crystal & symmetry & case & measured & method & remark & result \\
\hline
La$_{2}$PtSi$_{3}$ & P6/mmm & - & - & DFT-r2SCAN & - & shear modulus of elasticity 66.6 GPa; Young modulus 164 GPa; Poisson's ratio ν 0.23; ρ$_{calc}$ 7.01 g/cm^3; modulus of hydrostatic compression 100 GPa; universal anisotropic index 0.19 \\
Tl2BaTcBr8 & P2/m & - & - & DFT-HSE06 & - & calculated direct gap E$_{g}$^dir 1.92 eV \\
PbC$_{10}$N$_{2}$H$_{8}$Br$_{2}$ & C2/m & - & - & r2SCAN and r2SCAN+rVV10 & - & highest polar LO phonon frequency 3198 1/cm \\
Sr2ScTiO6 & C2/m & - & - & DFT-r2SCAN & - & volume 12.8 A^3/atom \\
ReIr$_{2}$ & Cmcm & 193Ir Mössbauer spectroscopy & - & DFT-r2SCAN & - & site-averaged isomer shift δ$_{IS}$ (rel. to Ir metal) 0.37 mm/s \\
ordered Ge$_{0.4}$Sn$_{0.6}$ & Imma & - & - & PET-OMAD-S (machine-learned potential) & - & bulk modulus B$_{0}$ 47 GPa \\
BaBe2Si2O7 & Pmn21 & Al on Be's site & - & r2SCAN with HSE06 band edges & - & (1−/1+) defect level above the top of the valence band 6.28 eV; (1−/1+) defect level below the bottom of the conduction band 1.36 eV; (3−/1−) defect level above the top of the valence band 7.44 eV; (3−/1−) defect level below the bottom of the conduction band 0.20 eV \\
bixbyite indium(III) oxide & - & interstitial Li (Li$_{i}$) diffusion, q = +1 & - & DFT-HSE06 & - & 3D migration barrier 0.48 eV \\
wurtzite ZnO & P63mc & Cr substituting for Zn, 1 in 24 & - & PBEsol+U & - & calculated energy gap between occupied and unoccupied states 0.000 eV \\
Y$_{5}$TiP$_{6}$ & C2/m & - & - & DFT-r2SCAN & - & C11 181 GPa; C12 46.3 GPa; C13 59.5 GPa; C22 182 GPa; C23 60.1 GPa; C33 168 GPa \\
CaBiCr$_{2}$O$_{8}$ & F222 & - & - & r2SCAN+U & has imaginary modes & wavenumber of the most imaginary phonon mode -159 1/cm \\
Pd$_{4}$BiSb & C2/m & - & - & DFT-r2SCAN & - & absorptive part of the interband relative permittivity at 3 eV 12; absorptive part of the interband relative permittivity at 5 eV 7.9 \\
Na$_{5}$Cr(PO$_{4}$)$_{2}$F$_{2}$ & P-3 & - & Na5Cr(PO4)2F2 (P3): volume = 11.96 Å³/atom (diffraction) & r2SCAN+U & - & volume 11.9 A^3/atom \\
Gd$_{2}$B & R-3m & - & - & DFT-r2SCAN & - & density of states within about 0.2 eV of the Fermi energy 0.887 states/eV per atom; average Fermi velocity 2.396 10⁵ m/s; spin polarization around the Fermi energy -36.36 %; largest atomic spin magnetic moment 7.032 μB \\
MnRh16Pt7 & Cm & (11-1) surface & - & DFT-r2SCAN & - & E$_{surf}$ 2.45 J/m^2 \\
LuZn$_{3}$InO$_{6}$ & R3m & - & - & rev-vdW-DF2 & - & calculated bandgap 1.05 eV \\